Computed values

We ran r²SCAN on HfPd4Pt4 (I4/mmm) and found that its cell volume per atom is 15.5 Å³/atom. When YAuCd (P4/mmm) is calculated with OFR2, the cell volume per atom is 21.6 Å³/atom. When S2Se4TaTe2W3 (P3m1) (P3m1-ordered, unlike-pair fraction 0%) is calculated with rev-vdW-DF2, the cell volume per atom is 21.3 Å³/atom. When NaLi4F6 (Cmcm) is calculated with r²SCAN, the cell volume per atom is 9.2 Å³/atom. We ran SevenNet-l3i5 (machine-learned potential) on Au5MgP (P4/mmm) and found that its cell volume per atom is 18.3 Å³/atom. We ran r²SCAN on Ir3O8Si (Immm) and found that its cell volume per atom is 9.9 Å³/atom. When BaMnNd2S5 (I4/mcm) is measured, the volume is 23.64 Å³/atom (diffraction). We ran r²SCAN on BaMnNd2S5 (I4/mcm) and found that its cell volume per atom is 23.9 Å³/atom. We ran PET-OMat-S+D3(BJ) (machine-learned potential) on CdK2S4Sn (I-4) (at 2 gigapascals) and found that its cell volume per atom is 26.0 Å³/atom.